Computed values

According to r2SCAN, the (101) surface of MgCdSi2P4 (I-4) (ending in half a plane of Cd over P) has a mean surface energy of 1.13 J/m² and a mean tensile surface stress averaged over directions of 0.9 N/m. At the r²SCAN with HSE06 band edges level, a N self-interstitial ($\mathrm{N_{i}}$) in Ga1 Mg2 N4 P1 (Pmn2$_{1}$, No. 31) (in the growth environment that most promotes this defect) shows a formation energy with Fermi level at valence band top (charge +1) of 3.49 eV, a formation energy with Fermi level at valence band top (charge 0) of 3.57 eV and a formation energy with Fermi level at valence band top (charge -1) of 5.73 eV. According to r2SCAN, Pu3Co (Cmcm) has a density of 13.97 g/cm³, an energy above competing phases of -1 meV/atom, a cohesive energy of 3.64 eV/atom and a states at Fermi level of 1.79 per eV per atom. In the lab, it shows a density of 14.76 g/cm³ (orthorhombic, X-ray density). According to HSE06 with spin–orbit coupling, holes in Ag3Cu3P2S8 (P1) has a highest power factor over relaxation time (with a coefficient of at least 100 microvolt per K, 300 K) of 3.8 ×10¹⁰ W/(m K² s). According to r²SCAN+rVV10, LiAt·H$_{2}$O (Pmma, No. 51) has a hole density of states mass of 1.9 m_e, an effective density of valence states at 300 K of 6.7e+19 per cm³ and a distance to the next valence band of 0.00 eV. At the r²SCAN+rVV10 level, Ba1 Mg1 P1 Sb1 Sr1 (Cmc2$_{1}$, No. 36) shows an energy of formation of -1.20 eV/atom. At the r2SCAN level, HfCuAu2 (Pmmn) shows an electrons per atom (filled shells, Hf 5d) of 3.2, a band centre from the Fermi level (filled shells, Hf 5d) of -3.21 eV, an electrons per atom (filled shells, Cu 3d) of 9.7, a band centre from the Fermi level (filled shells, Cu 3d) of -3.01 eV, an electrons per atom (filled shells, Au 5d) of 9.5 and a band centre from the Fermi level (filled shells, Au 5d) of -5.45 eV. At the r2SCAN level, HgZn3Se2Te2 (R3m) (+2% uniaxial strain along [1-100]) shows a lattice constant c of 41.85 Å, a density of 6.126 g/cm³, a mean distance to the nearest neighbour of 2.555 Å, a shortest distance from Se to its first shell of neighbours of 2.451 Å, a longest distance from Se to its first shell of neighbours of 2.638 Å and a mean transverse strain of -0.578 %. At the r²SCAN+U level, Mn1 Np1 O5 Sr1 (P$\bar{1}$, No. 2) shows a mean electron mass of 3.00 m_e. According to r2SCAN, Al1 As6 Ga4 Sc1 (P3m1, No. 156) (remark: without LO-TO splitting) has a top optical phonon of 369 cm-1. At the r²SCAN+rVV10 level, a film of yttrium monoselenide (100) on cobalt monosilicide (100) shows a work of separation of 1.98 J/m², a shortest distance across of 2.51 Å and a contact potential of -1.45 eV. According to r²SCAN+U+rVV10, Cl9 Cs3 Mg1 Mn2 (R3m, No. 160) has an electrons per atom (filled shells, Cs 5p) of 6.0, a band centre from the valence band top (filled shells, Cs 5p) of -6.66 eV, an electrons per atom (filled shells, Mn 3d) of 5.2, a band centre from the valence band top (filled shells, Mn 3d) of -2.77 eV, an electrons per atom (filled shells, Cl 3p) of 5.7 and a band centre from the valence band top (filled shells, Cl 3p) of -2.16 eV. At the r2SCAN level, Ge1 Na1 O5 Sb1 (C2/c, No. 15) (300 K) shows a lattice thermal conductivity within one 100 nm grain (a) of 2.9 W/(m K), a lattice thermal conductivity within one 100 nm grain (b) of 2.2 W/(m K) and a lattice thermal conductivity within one 100 nm grain (c) of 3.2 W/(m K). According to r²SCAN+U, Cl1 I5 Np1 Rb2 (I4mm, No. 107) has a nearest neighbours (Np–Cl) of 2.57 Å, a nearest neighbours (Np–I) of 2.97 Å and a nearest neighbours (Rb–I) of 4.09 Å. According to r2SCAN, the (100) surface of Pr2Be2GeO7 (P-421m) (ending in O over Pr, from the bulk band edges) (remark: 4f levels left out) has a surface ionization energy of 5.79 eV. According to r2SCAN, Mg1 O10 P2 Ti2 (P2$_{1}$/c, No. 14) has a field gradient Vzz (Mg) of -0.92 ×10²¹ V/m², a field gradient's asymmetry (Mg) of 0.28, a quadrupole coupling size (Mg) of 4.43 MHz, a highest NQR line (Mg) of 1.31 MHz, a field gradient Vzz (Ti) of -5.16 ×10²¹ V/m² and a field gradient's asymmetry (Ti) of 0.52. According to SCAN, wolframite-type MgWO$_{4}$ (uniaxial strain ε = -0.5% along [010]) has a volume of 10.8 Å³/atom. Experiment gives unstrained MgWO4 (P2/c) a volume of 11.00 Å³/atom (diffraction). According to r²SCAN with HSE06 band edges, F at the S position (FS) in In1 P1 S4 (I$\bar{4}$, No. 82) has a zero phonon line (electron capture at charge 0) of 1.80 eV and a relaxation energy (electron capture at charge 0) of 1.38 eV. At the r2SCAN level, Cu1 Rb1 S2 Se1 Ti1 (P2$_{1}$/m, No. 11) shows an energy above hull of 21 meV/atom, a cohesive energy of 4.21 eV/atom and a density of 4.09 g/cm³. At the r2SCAN level, BaPtCd (Cmcm) shows a lattice constant a of 4.752 Å, a lattice constant b of 8.194 Å, a lattice constant c of 8.848 Å, a density of 8.575 g/cm³, a mean distance to the nearest neighbour of 2.994 Å and a mean distance from Cd to its 3 nearest neighbours of 2.738 Å. According to r²SCAN+rVV10, BaI2 (P-62m) has a shear modulus of 11.4 GPa, a Young's modulus of 30.0 GPa, a Poisson ratio of 0.31, a density of 5.22 g/cm³, a hydrostatic bulk modulus of 26.1 GPa and a universal anisotropy index of 0.32. Experiment gives BaI2 (orthorhombic, Pnma) a density of 5.15 g/cm³ (298 K). According to r²SCAN+U+rVV10, CdCl2-type NiCl$_{2}$ has a net moment of 0.00 μB/atom. According to r2SCAN, the (31-1) surface of Nd2C2S (C2/c) has a surface energy of 0.61 J/m2. According to HSE06, Ag1 Cu1 F2 S2 Sr2 (P$\bar{4}$m2, No. 115) has an electronic permittivity of 4.50, a refractive index of 2.12, a birefringence of 0.242, a reflectance below the gap of 0.129 and an electronic polarisability of 18.4 Å³ per formula unit. According to r2SCAN, L12 MnPt$_{3}$ has a site moments (Mn) of 4.06 μB and a site moments (Pt) of 0.19 μB. Measurements on it find an ordered moment of 3.6 μB (for Mn) and an ordered moment of 0.17 μB (powder, for Pt, 77 K, neutron diffraction with magnetization). According to r²SCAN+rVV10 with HSE06 band edges, interstitial H ($\mathrm{H_{i}}$) in Cu2 Ge1 S1 Te3 Zn1 (Cm, No. 8) has a transition level above valence band (+1/0) of 0.47 eV and a transition level below conduction band (+1/0) of 0.02 eV. According to PBEsol+SOC, Co1 Ir2 Ni1 (C2/m, No. 12) (uniaxial strain ε = +1.5% along [100]) has a net moment of 0.62 μB/atom. At the HSE06 level, a Sb vacancy defect (VSb) in K1 Sb1 (P2$_{1}$/c, No. 14) (Wyckoff 4e, x = 0.32, y = 0.6, z = 0.29) shows a transition level above valence band (+1/-1) of 0.87 eV and a transition level below conduction band (+1/-1) of 0.36 eV. According to HSE06 with spin–orbit coupling, electrons in O3 Tl1 V1 (Pbcm, No. 57) has a highest power factor over relaxation time (300 K) of 11 ×10¹⁰ W/(m K² s), a highest power factor over relaxation time (600 K) of 18 ×10¹⁰ W/(m K² s) and a highest power factor over relaxation time (900 K) of 21 ×10¹⁰ W/(m K² s). According to r2SCAN, ZrAl4C4 (P-3m1) has a mean linear thermal expansion at 300 K in the full quasi-harmonic approximation by r2SCAN of 6.3 10⁻⁶/K and a share of the positive part of the expansion at 300 K that modes with a negative Grüneisen parameter cancel, by r2SCAN of 0.00 %. At the r²SCANh level, S1 Se1 Sn3 Te1 (Imm2, No. 44) shows a calculated band gap of 0.00 eV. According to r²SCAN+U, pyrochlore Y$_{2}$Mn$_{2}$O$_{7}$ has a net moment of 0.55 μB/atom. Experimentally, Y2Mn2O7 (Fd-3m) has a saturation moment per atom of 0.4818 μB (powder, 5 K, magnetization versus field).